First-principles data

| formula | space group | system | measured | theory | remark | result |
|---|---|---|---|---|---|---|
| Fe5Ni7 | C2/m | (3 1 -2) face, Fe5Ni7 termination above Fe5Ni7 | - | DFT (r2SCAN) | - | moment within spheres of topmost atoms (Fe) 3.11 μB; moment within spheres of topmost atoms (Ni) 0.82 μB |
| Sr2Ag12In5 | R-3m | - | - | DFT (r2SCAN) | - | field gradient Vzz (Sr) 1.68 ×10²¹ V/m²; field gradient's asymmetry (Sr) 0.00; quadrupole coupling size (Sr) 12.4 MHz; highest NQR line (Sr) 2.06 MHz |
| Mg2HgGe | Fm-3m | - | - | DFT (r2SCAN) | - | states at Fermi level with spin-orbit coupling 0.23 per eV per atom |
| MoCl6 | P-31m | - | - | PET-OMAD-S+D3(BJ) (machine-learned potential) | - | lowest optical phonon at the zone centre (negative if imaginary) 76.60 cm⁻¹ |
| PdPtBi4 | P4/mmm | - | - | r2SCAN+rVV10 | - | permittivity at 633 nm (ε1) -2.9; permittivity at 633 nm (ε2) 17 |
| MgSb2Se4 | C2/m | at 300 K | - | r2SCAN+rVV10 | - | median speed (heat carriers along the best direction) 1.5 km/s; median lifetime (heat carriers along the best direction) 7.9 ps |
| Hf3IrAl3Ge2 | P-62m | - | - | DFT (r2SCAN) | - | electrons per atom (filled shells, Ge 4s) 1.2; band centre from the Fermi level (filled shells, Ge 4s) -10.13 eV; electrons per atom (filled shells, Ge 4p) 3.0; band centre from the Fermi level (filled shells, Ge 4p) -4.21 eV |
| NiMn3Cm4O12 | P-1 | - | - | r2SCAN+U | - | energy above hull 4 meV/atom; density 10.03 g/cm³; net moment 15 μB per formula unit; formation energy with spin-orbit coupling -2.778 eV/atom |
| Ca2Ir2Al3 | C2/m | - | - | DFT (r2SCAN) | - | energy of formation -0.77 eV/atom |
| monoclinic ZrO2 | P21/c | C on O's site next to Ta on Zr's site | - | PBE0 | at or just beyond a band edge in HSE06 | transition level above valence band (-1/-2) 5.67 eV; transition level below conduction band (-1/-2) 0.30 eV |
| Y2MnC4 | P-1 | - | - | DFT (r2SCAN) | - | log moment slope with log volume 1.89; hydrostatic bulk modulus 125 GPa |
| FeNiPd4 | Cmmm | - | - | DFT (r2SCAN) | - | states at the Fermi level 0.60 per eV per atom |
| Cu2AgZn2Ga2 | C2/m | - | - | DFT (r2SCAN) | - | field gradient Vzz (Cu) -2.43 ×10²¹ V/m²; field gradient's asymmetry (Cu) 0.25; quadrupole coupling size (Cu) 12.9 MHz; highest NQR line (Cu) 6.52 MHz; field gradient Vzz (Ag) -4.63 ×10²¹ V/m²; field gradient's asymmetry (Ag) 0.27 |
| bixbyite In2O3 | Ia-3 | - | band gap 2.9 eV (cubic bixbyite) | optB88-vdW | - | computed least direct gap 0.99 eV |
| Ca2CoTaO6 | P21/m | - | - | r2SCAN+U and HSE06 | - | highest polar longitudinal frequency 769 cm-1 |
| CsAlP2SeS6 | C2 | - | - | r2SCAN+rVV10 | - | volume 25.7 Å³/atom |
| MnIn(BF4)F2 | C2 | - | - | r2SCAN+U | - | elastic constant (C44) 3.0 GPa; elastic constant (C55) 6.4 GPa; elastic constant (C66) 3.5 GPa; elastic constant (C15) 3.9 GPa; elastic constant (C25) 1.8 GPa; elastic constant (C35) 9.1 GPa |
| Ba3BiAs4 | Immm | +1.5% [001] uniaxial strain | - | optB88-vdW | - | energy relative to the unstrained cell 1.052 meV/atom; uniaxial stress, positive in tension 0.674 GPa |
| monoclinic AgInSeS | No. 9 | erbium substitutional on silver | - | hybrid DFT (HSE06) | further charges may be stable; 4f levels left out | transition level above valence band (+2/+1) 1.16 eV; transition level below conduction band (+2/+1) 0.06 eV; transition level above valence band (+1/0) 1.21 eV; transition level below conduction band (+1/0) 0.01 eV |
| SrAu3Ga5 | Cmcm | - | - | DFT (r2SCAN) | - | states at the Fermi level per eV per atom of its element (Sr 4d) 0.30; states at the Fermi level per eV per atom of its element (Au 5d) 0.074; states at the Fermi level per eV per atom of its element (Ga 4s) 0.058; states at the Fermi level per eV per atom of its element (Ga 4p) 0.25 |
| Ta3Nb2W3 | Immm | - | - | DFT (r2SCAN) | - | shear modulus 63.4 GPa; Young's modulus 174 GPa; Poisson ratio 0.37; density 15.6 g/cm³; hydrostatic bulk modulus 231 GPa; universal anisotropy index 0.34 |
| C8H12N2NiO4S | Pmc21 | - | - | r2SCAN+rVV10 | - | nearest neighbours (N–H) 1.02 Å; nearest neighbours (H–C) 1.09 Å; nearest neighbours (C–C) 1.39 Å; nearest neighbours (O–S) 1.48 Å; nearest neighbours (Ni–O) 2.04 Å |
| TiMoB3 | Cmcm | - | - | DFT (r2SCAN) | metallic, and in good metals electrons carry most of the heat | bulk over shear modulus 1.22; longitudinal sound speed 9.78 km/s; transverse sound speed 6.11 km/s; mean sound speed 6.73 km/s; Debye temperature 956 K; minimum lattice thermal conductivity 2.8 W/(m K) |
| In2AlN2As | P3m1 | - | - | hybrid DFT (HSE06) | doubtful: it includes the strain energy of another functional's geometry | energy of formation -0.18 eV/atom |
| Mo3CoB3 | Cmcm | - | - | DFT (r2SCAN) | - | bulk modulus 328 GPa |
| Ga2AsP (100) (P-4m2) [zincblende (110)]/AlAs (110) (F-43m) interface | - | - | - | r2SCAN+rVV10 | not checked against measurements | valence offset (film less substrate) 0.35 eV; conduction offset (film less substrate) 0.07 eV |
| BiCdSe2I | C2/m | hole transport | - | HSE06 + SOC | - | Seebeck coefficient at 600 K (doping 1e+18 per cm³) 726 μV/K; Seebeck coefficient at 600 K (doping 1e+19 per cm³) 528 μV/K; Seebeck coefficient at 600 K (doping 1e+20 per cm³) 336 μV/K; Seebeck coefficient at 600 K (doping 1e+21 per cm³) 164 μV/K |
| Ca3Pd2Cu7 | R-3m | - | - | DFT (r2SCAN) | - | mean Bader charge (Ca) 1.33 e; mean Bader charge (Pd) -0.61 e; mean Bader charge (Cu) -0.40 e |
| interfacial Al occupying an Ge-or-Si site in the CoSi2(001)/Si0.5Ge0.5(001) contact | - | 1.62×10¹⁴/cm² | - | DFT (r2SCAN) | the contact is strongly strained; an idealized interface; this method failed its lab check | energy relative to the main interface site (in place of Ge, in the interior of Si0.5Ge0.5) 1.03 eV; energy relative to the main interface site (in place of Si, in the interior of Si0.5Ge0.5) 0.99 eV; energy relative to the main interface site (in place of Si, in the seventh atomic layer of Si0.5Ge0.5) 0.95 eV; energy relative to the main interface site (in place of Si, in the third atomic layer of Si0.5Ge0.5) 0.84 eV; energy relative to the main interface site (in place of Si, in the first atomic layer of Si0.5Ge0.5) 0.76 eV; energy relative to the main interface site (in place of Si, in the second atomic layer of CoSi2) 0.00 eV |
| α-germanium | - | interstitial K atom (K_i) | - | DD-RSH-CAM | - | transition level above valence band (+1/0) 0.69 eV; transition level below conduction band (+1/0) 0.00 eV |
| Cu (110) (Fm-3m)/MoO2 (100) (P42/mnm) interface, coincidence cell 2 | - | - | - | r2SCAN+rVV10 | - | work of separation 1.24 J/m²; shortest distance across 1.93 Å; contact potential -1.68 eV |
| PdSb2 (100) (Pa-3)/SrPo (100) (Fm-3m) interface | - | - | - | r2SCAN+rVV10 | - | shortest distance across 3.30 Å; interface dipole 0.67 eV |